Computed values

r2SCAN's bands with HSE06's correction to the gap (without spin-orbit coupling) run on KLiO (Cmce), temperature: 300, carriers: electrons, doping: 19 finished: calculated bandgap used in the calculation = 4.01 eV
DFT (r2SCAN) run on TiVNi4Be2 (P4/mmm) finished: mass per unit volume = 6.92 g/cc, atomisation energy per atom = 4.82 eV/atom, N(E_F) = 0.44 per eV per atom
DFT-PBEsol run on SbTe2 (P-3m1), wavelength: 250, thickness: 10 finished: b* = 0.00, chroma √(a*² + b*²) = 0.00, solar absorptance of a flat surface = 14 %, visible light transmittance of a film 10 nm thick = 20 %, hyperbolic bandwidth = 0.00 eV, variation of reflectance R with polarisation at 250 nm = 11 points
r2SCAN+rVV10 run on HfTa2Te2 (I4mm) finished: maximum plasma frequency over all directions = 3.26 eV, mean in-plane plasma energy ħω_p = 3.26 eV
rSCAN run on zinc-blende ZnSe, (001) in-plane biaxial strain of -0.8% finished: atomic volume = 22.4 Å³/atom [observed: unstrained ZnSe (F-43m): volume 22.55 Å³/atom (diffraction)]
PBE0@PBE run on Ba4Zr3SnO12 (P4/mmm), (001) in-plane biaxial strain of -1% finished: calculated smallest valence-to-conduction band gap at the same k-point = 5.534 eV
r2SCAN+rVV10 run on Rb2ICl (Fm-3m) finished: atomic volume = 36.2 Å³/atom
WC run on K2MgZnF6 (Fm-3m) finished: atomic volume = 13.2 Å³/atom